HSE predicts that CsV2O4(IO3)3 (Ima2) has a calculated smallest direct band-gap energy E_g,dir of 2.71 eV, a calculated E_gap with SO coupling of 2.71 eV and a calculated spin-orbit-corrected direct band-gap energy of 2.71 eV.
r²SCAN+rVV10 predicts that intermetallic CsRbAgBi (No. 40) has a calculated smallest direct band-gap energy E_g,dir of 1.19 eV and a calculated E_gap with SO coupling of 0.90 eV.
HSE predicts that RaBAsO₅ (No. 152) has a calculated smallest direct band-gap energy E_g,dir of 5.70 eV, a calculated E_gap with SO coupling of 5.70 eV and a calculated spin-orbit-corrected direct band-gap energy of 5.70 eV.
HSE gives Ca2BiSbO6 (P21/m) a calculated smallest direct band-gap energy E_g,dir of 2.05 eV, a calculated E_gap with SO coupling of 1.60 eV and a calculated spin-orbit-corrected direct band-gap energy of 1.92 eV.
HSE predicts that scandium sesquitelluride (Sc₂Te₃) (No. 167) has a calculated smallest direct band-gap energy E_g,dir of 1.11 eV and a calculated E_gap with SO coupling of 0.71 eV.
HSE predicts that CaAgF5 (P-1) has a calculated smallest direct band-gap energy E_g,dir of 3.00 eV and a calculated E_gap with SO coupling of 2.96 eV.
HSE gives C₆H₁₆BrN (No. 4) a calculated smallest direct band-gap energy E_g,dir of 6.52 eV, a calculated E_gap with SO coupling of 6.35 eV and a calculated spin-orbit-corrected direct band-gap energy of 6.43 eV.
HSE gives C11H19N3O3 (P1) a calculated smallest direct band-gap energy E_g,dir of 6.32 eV and a calculated E_gap with SO coupling of 6.16 eV.
HSE predicts that RaMn₂O₉P₂ (No. 5) has a calculated smallest direct band-gap energy E_g,dir of 3.42 eV and a calculated E_gap with SO coupling of 3.37 eV.
HSE predicts that melilite-type MnBa₂Si₂O₇ has a calculated smallest direct band-gap energy E_g,dir of 4.43 eV, a theoretical density of 4.40 g/cm3 and an energy relative to competing phases of -24 meV atom⁻¹.
HSE predicts that Gd₂C₃O₉ (No. 199) has a calculated smallest direct band-gap energy E_g,dir of 7.59 eV.
HSE gives RuPSe (P21/c) a calculated smallest direct band-gap energy E_g,dir of 1.49 eV and a calculated E_gap with SO coupling of 0.83 eV.
HSE gives Li6Co2OF11 (P1) a calculated smallest direct band-gap energy E_g,dir of 3.17 eV.
r²SCAN+rVV10 predicts that cesium indium arsenide (Cs₆InAs₃) (No. 11) has a calculated smallest direct band-gap energy E_g,dir of 1.17 eV.
HSE gives C₁₂H₂₀N₂O₅ (No. 2) a calculated smallest direct band-gap energy E_g,dir of 2.39 eV and a calculated E_gap with SO coupling of 2.36 eV.
HSE predicts that PdHBr₄ (No. 15) has a calculated smallest direct band-gap energy E_g,dir of 0.25 eV.
HSE gives indium iridium sulfide (InIrS) (No. 31) a calculated smallest direct band-gap energy E_g,dir of 1.21 eV, a calculated E_gap with SO coupling of 0.83 eV and a calculated spin-orbit-corrected direct band-gap energy of 0.98 eV.
r²SCAN+U gives pseudobrookite iron(III) titanate a calculated smallest direct band-gap energy E_g,dir of 2.59 eV. As measured, Fe2TiO5 (alloy, Cmcm) has a smallest direct gap of 2.16 eV (diffuse reflectance).
GW (G₀W₀@r²SCAN) predicts that Li4SeO5 (C2/c) has a calculated smallest direct band-gap energy E_g,dir of 6.40 eV, a quasiparticle renormalization factor Z at the VBM of 0.79, a renormalisation factor Z at the conduction-band minimum of 0.84, a calculated E_gap with SO coupling of 6.28 eV and a calculated spin-orbit-corrected direct band-gap energy of 6.40 eV.
HSE predicts that V9O17 (P1) has a calculated smallest direct band-gap energy E_g,dir of 1.01 eV.
HSE gives HfTe₆Cl₆ (No. 57) a calculated smallest direct band-gap energy E_g,dir of 1.90 eV, a calculated E_gap with SO coupling of 1.73 eV and a calculated spin-orbit-corrected direct band-gap energy of 1.78 eV.
HSE predicts that francium iridium fluoride (Fr₃IrF₆) (No. 12) has a calculated smallest direct band-gap energy E_g,dir of 4.06 eV, a calculated E_gap with SO coupling of 3.57 eV and a calculated spin-orbit-corrected direct band-gap energy of 3.61 eV.
HSE predicts that lead mercury technetium oxide (PbHgTc₂O₈) (No. 166) has a calculated smallest direct band-gap energy E_g,dir of 1.35 eV, a calculated E_gap with SO coupling of 1.12 eV and a calculated spin-orbit-corrected direct band-gap energy of 1.12 eV.
HSE predicts that thallium cerium iron sulfide (TlCeFeS₃) (No. 63) has a calculated smallest direct band-gap energy E_g,dir of 1.16 eV.